formula	symmetry	case	theory	remark	result	observed
TiVInC	P-3m1	-	DFT (r2SCAN)	metallic, and in good metals electrons carry most of the heat	carrier thermal conductivity at 300 K according to the Wiedemann–Franz law 15 W/(m·K); B/G ratio 1.35; longitudinal wave velocity 6.58 km/s; speed of sound (transverse waves) 4.02 km/s; average speed of sound 4.44 km/s; Debye characteristic temperature 546 K; minimum lattice thermal conductivity 1.4 W/(m·K)	-
ZnAgCaSi<sub>2</sub>	I-4m2, No. 119	-	DFT (r2SCAN)	metallic, and in good metals electrons carry most of the heat	carrier thermal conductivity at 300 K according to the Wiedemann–Franz law 74 W/(m·K); B/G ratio 1.62; longitudinal wave velocity 5.54 km/s; speed of sound (transverse waves) 3.22 km/s; average speed of sound 3.58 km/s; Debye characteristic temperature 403 K; minimum lattice thermal conductivity 0.96 W/(m·K)	-
Lu<sub>3</sub>BC<sub>3</sub>	Cmcm, No. 63	-	DFT (r2SCAN)	metallic, and in good metals electrons carry most of the heat	carrier thermal conductivity at 300 K according to the Wiedemann–Franz law 16 W/(m·K); B/G ratio 2.17; longitudinal wave velocity 4.64 km/s; speed of sound (transverse waves) 2.48 km/s; average speed of sound 2.77 km/s; Debye characteristic temperature 344 K; minimum lattice thermal conductivity 0.93 W/(m·K)	-
YAuZnIn	F-43m	-	DFT (r2SCAN)	metallic, and in good metals electrons carry most of the heat	carrier thermal conductivity at 300 K according to the Wiedemann–Franz law 48 W/(m·K); B/G ratio 3.22; longitudinal wave velocity 3.63 km/s; speed of sound (transverse waves) 1.70 km/s; average speed of sound 1.92 km/s; Debye characteristic temperature 209 K; minimum lattice thermal conductivity 0.52 W/(m·K)	-
ScHfN2	R-3m	-	DFT (r2SCAN)	metallic, and in good metals electrons carry most of the heat	carrier thermal conductivity at 300 K according to the Wiedemann–Franz law 67 W/(m·K); B/G ratio 1.31; longitudinal wave velocity 7.35 km/s; speed of sound (transverse waves) 4.52 km/s; average speed of sound 4.98 km/s; Debye characteristic temperature 658 K; minimum lattice thermal conductivity 1.8 W/(m·K)	-
Sc<sub>2</sub>BiO<sub>2</sub>	I4/mmm, No. 139	-	DFT (r2SCAN)	metallic, and in good metals electrons carry most of the heat	κ<sub>e</sub> at 300 K (Wiedemann–Franz, PBEsol) 21 W/(m·K); B/G ratio 2.41; longitudinal wave velocity 4.55 km/s; speed of sound (transverse waves) 2.35 km/s; average speed of sound 2.64 km/s; Debye characteristic temperature 304 K; minimum lattice thermal conductivity 0.78 W/(m·K)	-
Ga<sub>2</sub>Pt<sub>4</sub>HfY	P-6m2, No. 187	-	DFT (r2SCAN)	metallic, and in good metals electrons carry most of the heat	carrier thermal conductivity at 300 K according to the Wiedemann–Franz law 33 W/(m·K); B/G ratio 2.93; longitudinal wave velocity 4.14 km/s; speed of sound (transverse waves) 2.01 km/s; average speed of sound 2.26 km/s; Debye characteristic temperature 257 K; minimum lattice thermal conductivity 0.66 W/(m·K)	-
MgSr	Pm-3m, No. 221	-	DFT (r2SCAN)	metallic, and in good metals electrons carry most of the heat	carrier thermal conductivity at 300 K according to the Wiedemann–Franz law 39 W/(m·K); B/G ratio 1.70; longitudinal wave velocity 3.82 km/s; speed of sound (transverse waves) 2.19 km/s; average speed of sound 2.44 km/s; Debye characteristic temperature 218 K; minimum lattice thermal conductivity 0.41 W/(m·K)	-
Mo<sub>5</sub>V<sub>3</sub>	Im-3m, No. 229	-	DFT (r2SCAN)	metallic, and in good metals electrons carry most of the heat	carrier thermal conductivity at 300 K according to the Wiedemann–Franz law 140 W/(m·K); B/G ratio 2.63; longitudinal wave velocity 6.48 km/s; speed of sound (transverse waves) 3.25 km/s; average speed of sound 3.65 km/s; Debye characteristic temperature 444 K; minimum lattice thermal conductivity 1.2 W/(m·K)	-
InNbHfC	P-3m1, No. 164	-	DFT (r2SCAN)	metallic, and in good metals electrons carry most of the heat	carrier thermal conductivity at 300 K according to the Wiedemann–Franz law 20 W/(m·K); B/G ratio 1.45; longitudinal wave velocity 5.45 km/s; speed of sound (transverse waves) 3.27 km/s; average speed of sound 3.61 km/s; Debye characteristic temperature 421 K; minimum lattice thermal conductivity 1.0 W/(m·K)	-
osmium	P6<sub>3</sub>/mmc, No. 194	-	DFT (r2SCAN)	metallic, and in good metals electrons carry most of the heat	carrier thermal conductivity at 300 K according to the Wiedemann–Franz law 100 W/(m·K); B/G ratio 1.54; longitudinal wave velocity 5.97 km/s; speed of sound (transverse waves) 3.53 km/s; average speed of sound 3.91 km/s; Debye characteristic temperature 483 K; minimum lattice thermal conductivity 1.2 W/(m·K)	longitudinal speed of sound 5750 m/s (polycrystal, 293 K), transverse speed of sound 3.34 km/s (hcp), Debye temperature 500 K (hexagonal)
Al<sub>7</sub>Ba<sub>2</sub>Si	P-4m2, No. 115	-	DFT (r2SCAN)	metallic, and in good metals electrons carry most of the heat	carrier thermal conductivity at 300 K according to the Wiedemann–Franz law 24 W/(m·K); B/G ratio 1.47; longitudinal wave velocity 5.48 km/s; speed of sound (transverse waves) 3.27 km/s; average speed of sound 3.62 km/s; Debye characteristic temperature 377 K; minimum lattice thermal conductivity 0.82 W/(m·K)	-
NbTiB<sub>4</sub>	P6/mmm, No. 191	-	DFT (r2SCAN)	metallic, and in good metals electrons carry most of the heat	carrier thermal conductivity at 300 K according to the Wiedemann–Franz law 120 W/(m·K); B/G ratio 1.12; longitudinal wave velocity 10.3 km/s; speed of sound (transverse waves) 6.58 km/s; average speed of sound 7.23 km/s; Debye characteristic temperature 1040 K; minimum lattice thermal conductivity 3.0 W/(m·K)	-
Zr<sub>2</sub>Sc	Cmcm, No. 63	-	DFT (r2SCAN)	metallic, and in good metals electrons carry most of the heat	carrier thermal conductivity at 300 K according to the Wiedemann–Franz law 14 W/(m·K); B/G ratio 1.84; longitudinal wave velocity 5.16 km/s; speed of sound (transverse waves) 2.90 km/s; average speed of sound 3.22 km/s; Debye characteristic temperature 334 K; minimum lattice thermal conductivity 0.74 W/(m·K)	-
Ni<sub>6</sub>HfSb	P4/mmm, No. 123	-	DFT (r2SCAN)	metallic, and in good metals electrons carry most of the heat	carrier thermal conductivity at 300 K according to the Wiedemann–Franz law 25 W/(m·K); B/G ratio 2.17; longitudinal wave velocity 5.38 km/s; speed of sound (transverse waves) 2.87 km/s; average speed of sound 3.21 km/s; Debye characteristic temperature 411 K; minimum lattice thermal conductivity 1.1 W/(m·K)	-
Cu<sub>4</sub>HfSc	P4/mmm, No. 123	-	DFT (r2SCAN)	metallic, and in good metals electrons carry most of the heat	carrier thermal conductivity at 300 K according to the Wiedemann–Franz law 26 W/(m·K); B/G ratio 2.46; longitudinal wave velocity 4.73 km/s; speed of sound (transverse waves) 2.43 km/s; average speed of sound 2.72 km/s; Debye characteristic temperature 329 K; minimum lattice thermal conductivity 0.88 W/(m·K)	-
RhW	P4/mmm, No. 123	-	DFT (r2SCAN)	metallic, and in good metals electrons carry most of the heat	carrier thermal conductivity at 300 K according to the Wiedemann–Franz law 100 W/(m·K); B/G ratio 1.89; longitudinal wave velocity 5.77 km/s; speed of sound (transverse waves) 3.21 km/s; average speed of sound 3.58 km/s; Debye characteristic temperature 436 K; minimum lattice thermal conductivity 1.1 W/(m·K)	-
rock-salt hafnium nitride	Fm-3m, No. 225	evaluated at temperature T = 300 K	DFT (r2SCAN)	metallic, and in good metals electrons carry most of the heat; the lattice part leaves out scattering by electrons, so may be too high	carrier thermal conductivity at 300 K according to the Wiedemann–Franz law 47 W/(m·K); lattice component of thermal conductivity (κ<sub>l</sub>) 120 W/(m·K); lattice thermal conductivity without isotope scattering 150 W/(m·K); κ<sub>ph</sub> with boundary scattering for 100 nm grains 33 W/(m·K); lattice thermal diffusivity 43 mm²/s; volumetric heat capacity at constant volume 2.86 MJ/(m³ K); heat-capacity-weighted anharmonic phonon linewidth as a percentage of frequency 0.14	thermal conductivity 21.6 W/(m K)
Ti<sub>4</sub>GeC<sub>2</sub>P	P-6m2, No. 187	-	DFT (r2SCAN)	metallic, and in good metals electrons carry most of the heat	carrier thermal conductivity at 300 K according to the Wiedemann–Franz law 34 W/(m·K); B/G ratio 1.43; longitudinal wave velocity 8.18 km/s; speed of sound (transverse waves) 4.93 km/s; average speed of sound 5.45 km/s; Debye characteristic temperature 690 K; minimum lattice thermal conductivity 1.8 W/(m·K)	-
RuLaSi<sub>2</sub>	P2<sub>1</sub>/m, No. 11	-	DFT (r2SCAN)	metallic, and in good metals electrons carry most of the heat	carrier thermal conductivity at 300 K according to the Wiedemann–Franz law 17 W/(m·K); B/G ratio 2.03; longitudinal wave velocity 5.68 km/s; speed of sound (transverse waves) 3.09 km/s; average speed of sound 3.45 km/s; Debye characteristic temperature 384 K; minimum lattice thermal conductivity 0.92 W/(m·K)	-
V6NiRh	Pm-3	-	DFT (r2SCAN)	metallic, and in good metals electrons carry most of the heat	carrier thermal conductivity at 300 K according to the Wiedemann–Franz law 9.9 W/(m·K); B/G ratio 2.12; longitudinal wave velocity 6.97 km/s; speed of sound (transverse waves) 3.75 km/s; average speed of sound 4.18 km/s; Debye characteristic temperature 531 K; minimum lattice thermal conductivity 1.5 W/(m·K)	-
Pt<sub>3</sub>Co<sub>4</sub>	I4/mmm, No. 139	-	DFT (r2SCAN)	metallic, and in good metals electrons carry most of the heat	κ<sub>e</sub> at 300 K (Wiedemann–Franz, PBEsol) 150 W/(m·K); B/G ratio 2.65; longitudinal wave velocity 4.81 km/s; speed of sound (transverse waves) 2.41 km/s; average speed of sound 2.70 km/s; Debye characteristic temperature 343 K; minimum lattice thermal conductivity 0.97 W/(m·K)	-
NiAs-type chromium monotelluride	-	-	DFT (r2SCAN)	metallic, and in good metals electrons carry most of the heat	κ<sub>e</sub> at 300 K (Wiedemann–Franz, PBEsol) 22 W/(m·K); B/G ratio 3.25; longitudinal wave velocity 3.83 km/s; speed of sound (transverse waves) 1.79 km/s; average speed of sound 2.02 km/s; Debye characteristic temperature 209 K; minimum lattice thermal conductivity 0.50 W/(m·K)	-
Pt<sub>4</sub>SrGe<sub>12</sub>	Im-3, No. 204	-	DFT (r2SCAN)	metallic, and in good metals electrons carry most of the heat	carrier thermal conductivity at 300 K according to the Wiedemann–Franz law 8.0 W/(m·K); B/G ratio 7.02; longitudinal wave velocity 3.87 km/s; speed of sound (transverse waves) 1.34 km/s; average speed of sound 1.52 km/s; Debye characteristic temperature 169 K; minimum lattice thermal conductivity 0.51 W/(m·K)	Debye temperature 220 K (polycrystal, calorimetric, T^3 term of the normal-state heat capacity below 6 K)